tetragonal Ba1 Eu2 O5 Pt1 [P-4b2] was studied in r2SCAN, where its mean on site force constant (Ba) equals 73 N/m, its mean on site force constant (Eu) equals 166 N/m, its mean on site force constant (Pt) equals 445 N/m and its mean on site force constant (O) equals 144 N/m. rhombohedral boron nitride (under an applied pressure of 4 GPa) was studied in LDA, where its calculated smallest direct gap equals 4.642 eV. In experiments on BN (hexagonal (h-BN), P63/mmc), the smallest direct gap is 6.4 eV (film, 300 K, photocurrent spectroscopy). A (10-1) slab of monoclinic ordered Ta0.8Nb0.2Re [Pm] was studied in r2SCAN, where its surface energy equals 3.19 J/m2. Within r2SCAN, orthorhombic Gd2 Ge1 O5 [Pnma] (temp. 600 K) is found to have a frequency below which heat is carried (50%) of 45 cm-1 and a frequency below which heat is carried (90%) of 147 cm-1.